Computed values

Task: estimate the r²SCAN+rVV10 result for trigonal AlSiCN (P3m1, trigonal).
Answer: cell volume per atom 10 Å3/atom

Task: estimate the SevenNet-0 (machine-learned potential) result for Ba3Al2O6 (I4/mmm).
Answer: Voigt–Reuss–Hill shear modulus 50.57 GPa, polycrystalline Young's modulus (Hill) 129.7 GPa, stiffness matrix element C11 147.1 GPa, stiffness matrix element C12 102.5 GPa, stiffness matrix element C13 55.61 GPa and stiffness matrix element C33 174.7 GPa

Task: estimate the r2SCAN meta-GGA result for tetragonal Ca2Ag5Zn2 (P4/mmm, tetragonal).
Answer: elastic shear modulus 16.4 GPa, Young's modulus E 45.2 GPa, Poisson ratio 0.38, ρ_calc 6.87 g/cm^3, K 63.8 GPa and AU 0.99

Task: estimate the r2SCAN meta-GGA result for CaIr2 (P63/mmc).
Answer: bandgap calculated with spin–orbit coupling (SOC) 0.00 eV
In the lab, CaIr2 (Fd-3m) shows a band gap of 0 eV (a metal, no gap).

Task: estimate the r2SCAN meta-GGA result for cubic Ni7Ga (Fm-3m, cubic).
Answer: imaginary part of the dielectric constant due to interband transitions at 3 eV 11 and imaginary part of the dielectric constant due to interband transitions at 5 eV 6.7

Q: What does r²SCAN+rVV10 give for triclinic C12H10Br4 (P-1, triclinic)?
A: The elastic shear modulus is 6.0 GPa, the Young's modulus E is 15.4 GPa, the Poisson ratio is 0.28, the ρ_calc is 2.49 g/cm^3, the K is 11.4 GPa and the AU is 0.72.

Task: estimate the r2SCAN meta-GGA result for trigonal ordered Sr0.5Ba0.5CuAs (P-3m1, trigonal).
Answer: electronic density of states near the Fermi level (within about 0.2 eV) 0.096 states/eV per atom, Voigt–Reuss–Hill shear modulus 41.55 GPa, polycrystalline Young's modulus (Hill) 101.5 GPa, stiffness matrix element C11 132.7 GPa, stiffness matrix element C12 31.48 GPa and stiffness matrix element C13 33.15 GPa

Task: estimate the r²SCAN+rVV10 shifted to the HSE06 gap result for hexagonal Na2Se2 (P-62m, hexagonal).
Answer: calculated optical absorption onset relative to Eg 2.76 eV, direct absorption onset at α = 10 μm⁻¹ 3.64 eV, α_direct at λ = 589 nm 0.44 per μm and ideal solar conversion efficiency of a 0.5 micron thick PV cell without phonon-assisted absorption 2.8 %

Q: What does r2SCAN meta-GGA give for monoclinic Ti4Ir2Pt3 (C2/m, monoclinic)?
A: The nearest-neighbour bond length d(Ti–Pt) is 2.63 Å and the nearest-neighbour bond length d(Ti–Ir) is 2.66 Å.

Q: What does r²SCAN with spin–orbit coupling give for triclinic CdZn2(BO3)2 (P1, triclinic)?
A: The spin splitting of the valence band is 0.00 meV and the spin splitting ΔCB is 0.00 meV.

Task: estimate the r²SCAN and r²SCAN+rVV10 result for tetragonal SrLa2Te4 (I-42d, tetragonal) (remark: signs depend on the cell's orientation).
Answer: ionic contribution to the Pockels coefficient r41 -0.50 pm/V and ionic contribution to the Pockels coefficient r63 0.10 pm/V

Q: What does HSE06 hybrid DFT give for cubic ordered Hf0.75Zr0.25C (Pm-3m, cubic)?
A: The cell volume per atom is 13 Å3/atom.

Q: What does r2SCAN meta-GGA give for orthorhombic ZrSnO4 (Cmmm, orthorhombic) (at 8 GPa)?
A: The calculated band gap is 3.1 eV.

Q: What does r2SCAN meta-GGA give for monoclinic La4PtSn (P2_1/m, monoclinic)?
A: The zz component of the Sn electric-field-gradient tensor in its principal axis system is -8.41 ×10²¹ V/m².

Task: estimate the DFT-LDA result for orthorhombic ScIr2CuB2 (Cmmm, orthorhombic) (remark: doubtful: it includes the strain energy of another functional's geometry).
Answer: formation energy from the elements -0.5 eV atom⁻¹

Task: estimate the HSE06 hybrid DFT result for orthorhombic Hg2ZnSe3 (Imm2, orthorhombic) (temperature: 300).
Answer: 4ph share of the total scattering rate of heat-carrying phonons at 300 K (HSE06 phonon BTE) 32.0 % and thermal-conductivity-weighted median phonon mean free path at 300 K from HSE06 BTE calculations 59.2 nm

Q: What does HSE06 hybrid DFT give for a nitrogen atom occupying an oxygen lattice site complexed with a vacancy on the indium sublattice in monoclinic InGaZnO4 (P2/m, monoclinic) (an ordered alloy) (remark: shallow levels aren't counted)?
A: The q_min (most negative stable charge) is -3 e.

Task: estimate the r2SCAN meta-GGA result for orthorhombic Sc4Ni3Ir (Pmmm, orthorhombic).
Answer: R(450 nm) 35 %, R(550 nm) 34 %, R(633 nm) 45 % and R(650 nm) 48 %

Q: What does HSE06 hybrid DFT give for trigonal MnRhTiO6 (P-31c, trigonal)?
A: The calculated direct band gap is 1.00 eV.

Q: What does r²SCAN+U give for BaCuO2 (P3121) (remark: the magnetic order is undecided)?
A: The magnetic moment is 0.2 μB per atom.

Q: What does r²SCAN+U give for monoclinic CoSbF5 (C2/c, monoclinic)?
A: The bandgap pressure coefficient αP is -21.5 meV/GPa, the calculated band gap volume deformation potential is 0.68 eV, the calculated volume deformation potential of the minimum direct band gap is 0.32 eV, the slope of ln(magnetic moment) vs. ln(volume) is -0.01 and the K is 31.6 GPa.

Task: estimate the r²SCAN+rVV10 result for La2PtAs (Cmcm).
Answer: imaginary part of the dielectric constant due to interband transitions at 3 eV 12 and imaginary part of the dielectric constant due to interband transitions at 5 eV 8.4

Task: estimate the r²SCAN+rVV10 and r²SCAN result for Zn2P2Se6 (R-3).
Answer: conduction-band Fröhlich electron–phonon coupling constant 0.768, electron polaron stabilization energy 15 meV, effective mass of the electron polaron 0.23 m0, dimensionless Fröhlich hole–phonon coupling constant 1.50, polaron binding energy for holes 29 meV and polaron-renormalised hole mass 1.0 m0

Task: estimate the r²SCAN shifted to the HSE06 gap result for BaSbS2F (P4/nmm).
Answer: static refractive index n(0) 3.95, electronic dielectric constant 15.6, long-wavelength birefringence 2.055, birefringence Δn at 589 nm 0.721, direct absorption onset at α = 1 μm⁻¹ 0.70 eV and calculated optical absorption onset relative to Eg 0.00 eV

Q: What does r²SCAN+U give for cubic AgMnO3 (Im-3, cubic) (remark: metallic, and in good metals electrons carry most of the heat)?
A: The ratio of bulk to shear moduli (K/G) is 2.39, the longitudinal sound velocity is 6.65 km s⁻¹, the transverse sound velocity is 3.45 km s⁻¹, the mean sound velocity vm is 3.86 km s⁻¹, the Debye temperature is 527 K and the minimum lattice thermal conductivity κ_min is 1.6 W/m-K.

Task: estimate the r²SCAN+rVV10 shifted to the HSE06 gap result for orthorhombic WF6.
Answer: static refractive index n(0) 1.63, electronic dielectric constant 2.67, refractive index at 589 nm 1.65, long-wavelength birefringence 0.002, birefringence Δn at 589 nm 0.002 and Abbe number (νd) 44

Q: What does rVV10 give for C20H16Cl4Cu4N4 (P-1)?
A: The lowest optical phonon frequency at Γ (imaginary shown as negative) is 32.18 cm⁻¹.

Task: estimate the r2SCAN meta-GGA result for orthorhombic Ba6Au5P (Immm, orthorhombic).
Answer: density of states at the Fermi level with spin-orbit coupling 0.70 per eV per atom

Q: What does DFT (PBEsol) give for CaMg3Se4 (Cm)?
A: The conduction-band effective mass is 0.21 m0.

Q: What does r2SCAN meta-GGA give for Ga2Si2O7 (C2/c)?
A: The formation energy from the elements is -2.6 eV atom⁻¹.

Task: estimate the r2SCAN meta-GGA result for orthorhombic MnFeCo2 (Imm2, orthorhombic).
Answer: bulk modulus B 173 GPa

Q: What does DFT-LDA give for Ba2TiS2Te2 (I4/mmm)?
A: The electronic density of states near the Fermi level (within about 0.2 eV) is 0.208 states/eV per atom.